Computed values

Calculations on La5Pd2Au5 in C2/m with DFT-r2SCAN yield an energy above the ground-state hull of 21 meV/atom, an atomization energy per atom of 4.63 eV per atom, a density of states at the Fermi level of 0.59 per eV per atom, a band value of the electronic specific heat coefficient of 16.7 mJ/(mol K²), a ρ of 10.2 g/cm^3 and a formation energy with SOC of -0.894 eV per atom.

Calculations on Hf4MnNiP2 in Pm with DFT-r2SCAN yield an energy above the ground-state hull of 67 meV/atom, an atomization energy per atom of 5.90 eV per atom, a density of states at the Fermi level of 0.41 per eV per atom, a band value of the electronic specific heat coefficient of 7.68 mJ/(mol K²), a ρ of 11.2 g/cm^3 and a formation energy with SOC of -0.885 eV per atom.

Calculations on Ta3NbAu in P-1 with DFT-r2SCAN yield an energy above the ground-state hull of 88 meV/atom, an atomization energy per atom of 6.76 eV per atom, a density of states at the Fermi level of 0.89 per eV per atom, a band value of the electronic specific heat coefficient of 10.55 mJ/(mol K²), a ρ of 15.55 g/cm^3 and a formation energy with SOC of -0.036 eV per atom.

Calculations on Pt3Au2In8 in Cmmm with DFT-r2SCAN yield an energy above the ground-state hull of 84 meV/atom, an atomization energy per atom of 3.74 eV per atom, a density of states at the Fermi level of 0.32 per eV per atom, a band value of the electronic specific heat coefficient of 9.9 mJ/(mol K²), a ρ of 11.33 g/cm^3 and a formation energy with SOC of -0.411 eV per atom.

With DFT-r2SCAN, we obtain for La2Pt4AgZn3 in P-4m2 an energy above the ground-state hull of 55 meV/atom, an atomization energy per atom of 4.59 eV per atom, a density of states at the Fermi level of 0.43 per eV per atom, a band value of the electronic specific heat coefficient of 10.2 mJ/(mol K²), a ρ of 11.59 g/cm^3 and a formation energy with SOC of -0.779 eV per atom.

With r2SCAN+rVV10, we obtain for Sr2AgAuBi2 in P3m1 an energy above the ground-state hull of 0.0 meV/atom, an atomization energy per atom of 3.43 eV per atom, a density of states at the Fermi level of 0.03 per eV per atom, a band value of the electronic specific heat coefficient of 0.48 mJ/(mol K²), a ρ of 8.49 g/cm^3 and a formation energy with SOC of -0.751 eV per atom.

Calculations on Mg3PtGa in P21/c with DFT-r2SCAN yield an energy above the ground-state hull of 75 meV/atom, an atomization energy per atom of 3.23 eV per atom, a density of states at the Fermi level of 0.32 per eV per atom, a band value of the electronic specific heat coefficient of 3.70 mJ/(mol K²), a ρ of 5.96 g/cm^3 and a formation energy with SOC of -0.486 eV per atom.

With r2SCAN+rVV10, we obtain for Ba3Zn2Sb2As2 in C2/m an energy above the ground-state hull of 44 meV/atom, an atomization energy per atom of 3.39 eV per atom, a density of states at the Fermi level of 0.09 per eV per atom, a band value of the electronic specific heat coefficient of 1.80 mJ/(mol K²), a ρ of 5.67 g/cm^3 and a formation energy with SOC of -0.974 eV per atom.

Calculations on Sc3PdGa3Ge2 in P-62m with DFT-r2SCAN yield an energy above the ground-state hull of 0.0 meV/atom, an atomization energy per atom of 4.37 eV per atom, a density of states at the Fermi level of 0.40 per eV per atom, a band value of the electronic specific heat coefficient of 8.46 mJ/(mol K²) and a ρ of 6.31 g/cm^3.

Calculations on Cu3Au-type PdAu3 with DFT-r2SCAN yield an energy above the ground-state hull of 7 meV/atom, an atomization energy per atom of 3.68 eV per atom, a density of states at the Fermi level of 0.32 per eV per atom, a band value of the electronic specific heat coefficient of 3.00 mJ/(mol K²), a ρ of 17.21 g/cm^3 and a formation energy with SOC of -0.094 eV per atom. Experimentally, PdAu3 (alloy, Fm-3m) has a formation enthalpy of -32 kJ/mol, or -0.082 eV/atom (298 K, direct reaction calorimetry).

With DFT-r2SCAN, we obtain for Ti5Ge3N in P63/mcm an energy above the ground-state hull of 0.0 meV/atom, an atomization energy per atom of 5.48 eV per atom, a density of states at the Fermi level of 0.51 per eV per atom, a band value of the electronic specific heat coefficient of 10.71 mJ/(mol K²) and a ρ of 6.14 g/cm^3.

With DFT-r2SCAN, we obtain for NbVMn2 in Pmma an energy above the ground-state hull of 82 meV/atom, an atomization energy per atom of 4.43 eV per atom, a density of states at the Fermi level of 0.69 per eV per atom, a band value of the electronic specific heat coefficient of 6.48 mJ/(mol K²) and a ρ of 7.35 g/cm^3.